Simulation summary

DFT-r2SCAN gives Ba2TiTaS6 [R-3m] an electron mass (in the ab plane) of 0.54 m_e and an electron mass (along c) of 0.58 m_e. r²SCAN+rVV10 gives Ba3SrLa2Te6 [C2/m] a band centre from the Fermi level (filled shells, Te 5s) of -11.89 eV, an electrons per atom (filled shells, Te 5p) of 5.0 and a band centre from the Fermi level (filled shells, Te 5p) of -3.58 eV. DFT-r2SCAN gives La2RuGa2Ge4 [I4/mmm] a volume of 20.0 Å³/atom. r²SCAN+rVV10 gives K2PtCl6-type (NH4)2ReBr6 a mean field temperature of 41 K, a Curie Weiss temperature of -123 K, a magnon bandwidth of 14 meV and a fastest magnon speed of 11 km/s. r²SCAN+rVV10 predicts that BaGdCuSe3 [Cmcm] has an elastic constant (C11) of 109 GPa, an elastic constant (C12) of 37.0 GPa, an elastic constant (C13) of 21.3 GPa, an elastic constant (C22) of 73.9 GPa, an elastic constant (C23) of 32.1 GPa and an elastic constant (C33) of 107 GPa. Measurements on Pd2Ga (Pnma) find a volume of 14.43 Å³/atom (295 K, diffraction). PBE+D3 gives Pd2Ga [Pnma] a volume of 14.4 Å³/atom. DFT-r2SCAN gives MoTaN [P4/nmm] a resistivity times mean free path, ρλ (along c) of 23.72 10⁻¹⁶ Ω m². DFT-r2SCAN gives V3PdN [Pm-3m] a shear modulus of 127 GPa, a Young's modulus of 317 GPa, a Poisson ratio of 0.25, a density of 7.39 g/cm³, a hydrostatic bulk modulus of 207 GPa and a universal anisotropy index of 0.10. DFT-r2SCAN predicts that Ba6Al2O8(O2) [I4/m] has an electronic permittivity by r2SCAN of 3.53. DFT-PBEsol gives layered perovskite Sr2MoO4 [I4/mmm] a volume of 13.8 Å³/atom. DFT-r2SCAN gives Ag7MgF12 [R-3] an electrons per atom (filled shells, Ag 4d) of 9.6, a band centre from the Fermi level (filled shells, Ag 4d) of -2.18 eV, an electrons per atom (filled shells, F 2p) of 5.7 and a band centre from the Fermi level (filled shells, F 2p) of -4.06 eV. DFT (LDA) predicts that a V_Ti^0 center in Rb2TiBrI5 [I4mm] (periodic cell with 36 atoms) has a computed widest gap near the Fermi level of 0.762 eV and a computed gap between filled and empty levels of 0.762 eV.